Electron affinity
- gadolinium: 0.21 eV
- carbon: 1.26 eV
- neon: no stable anion
- cobalt: 0.66 eV